First-principles data

Formula; Symmetry; Functional; Remark; Result
Ca2BiF; P21/c, #14; r2SCAN+rVV10; -; "bulk over shear modulus 1.77; longitudinal sound speed 3.95 km/s; transverse sound speed 2.24 km/s; mean sound speed 2.49 km/s; Debye temperature 251 K; minimum lattice thermal conductivity 0.54 W/(m K)"
Ca3PdGa3Sn2; P-62m, #189; r2SCAN; -; formation energy -0.63 eV/atom
NiInTiS3; P21/m, #11; r2SCAN; -; "elastic constant (C11) 42.7 GPa; elastic constant (C12) 22.3 GPa; elastic constant (C13) 23.2 GPa; elastic constant (C22) 106 GPa; elastic constant (C23) 25.8 GPa; elastic constant (C33) 72.3 GPa"
BaSr2Tl4O9; R32; r2SCAN; -; formation energy -1.58 eV/atom
YAgGa6; P4/mmm, #123; r2SCAN; -; states at the Fermi level 0.17 per eV per atom
amorphous Ta42Hf39Al19 oxide; -; r2SCAN+rVV10; a learned potential made the glass; "harmonic heat capacity (100 K) 0.127 J/(g K); harmonic heat capacity (150 K) 0.189 J/(g K); harmonic heat capacity (200 K) 0.239 J/(g K); harmonic heat capacity (250 K) 0.277 J/(g K); harmonic heat capacity (300 K) 0.306 J/(g K); harmonic heat capacity (400 K) 0.345 J/(g K)"
Cu2HgSnSeSTe2; P1; PBEsol; -; volume 25.8 Å³/atom
Co6AuP4; P-6m2, #187; r2SCAN; -; "nearest neighbours (Co–P) 2.18 Å; nearest neighbours (Au–P) 2.70 Å"
EuAu2AlSi; P4/nmm, #129; r2SCAN; -; net magnetic moment 0.00 μB/atom
La3Ag9Al2; Immm, #71; r2SCAN; -; "electrons per atom (filled shells, Al 3p) 2.5; band centre from the Fermi level (filled shells, Al 3p) -2.71 eV"
Li2SiSeS2; Cmc21, #36; r2SCAN; -; "energy above hull 1 meV/atom; cohesive energy 3.85 eV/atom; density 2.47 g/cm³"
TlCa2Cl5; P21/c, #14; a hybrid's calculation of manganese's light (HSE06 ΔSCF on r2SCAN+U's structure, scaled to measurement); -; energy of Mn²⁺'s emission 2.078 eV